MoPt (Pmma), +0.75% biaxial strain in the (010) plane by DFT-PBEsol -> dimensionless electron–phonon coupling λel-ph 0.518, electron mean free path at 300 K 5.467 nm
trigonal AlSiSe3 (P-31m) by r²SCAN+D4 -> average volume per atom 22.9 Å^3/atom
hexagonal NaNb3Se6 (P-62m) by r²SCAN+rVV10 -> maximum on-site magnetic moment 0.36 Bohr magnetons, net magnetization 0.00 T, magnitude of the spin polarisation of the Fermi-level density of states 0.0 %, ferromagnetic stabilization energy relative to the lowest competing magnetic order -8 meV per magnetic atom
orthorhombic ThVN3 (Ima2) by DFT-r2SCAN -> ρ_calc 9.11 g/cm^3, cohesive energy Ec 6.48 eV/atom
trigonal ordered Ga0.5Al0.5As (P3m1), (11-20) slab, 4.0 Å thick layer by DFT-PBE -> surface IP 5.66 eV
NaCu3TiSe4 (P-43m) by DFT-r2SCAN -> average volume per atom 22.4 Å^3/atom
orthorhombic Na2SiN2 (Ibam) by DD-r²SCANH -> computed energy band gap 4.89 eV
tetragonal KCuZnS2 (I-4m2) by DFT-r2SCAN -> average volume per atom 19.9 Å^3/atom
antifluorite Na2O, 5 GPa by DFT-PBEsol -> bulk elastic modulus 70 GPa [experimental value: Na2O (Fm-3m) at ambient pressure: bulk modulus 55.6 GPa (synchrotron powder X-ray diffraction in a diamond anvil cell)]
tetragonal BaFe2Se4 (I4/m) by r²SCAN+rVV10 -> maximum on-site magnetic moment 3.23 Bohr magnetons, net magnetization 0.00 T [experimental value: ordered moment 2.09 μB (for Fe, 2 K, neutron powder diffraction)]
cubic Th2SnPo (Fd-3m) by DFT-r2SCAN -> ρ_calc 9.65 g/cm^3, energy above the lowest-energy combination of other phases 38 meV/atom, cohesive energy Ec 5.10 eV/atom, total DOS at the Fermi energy 0.62 per eV per atom
2H-LiTaSe2 (P63/mmc) by DFT-r2SCAN -> bulk elastic modulus 73 GPa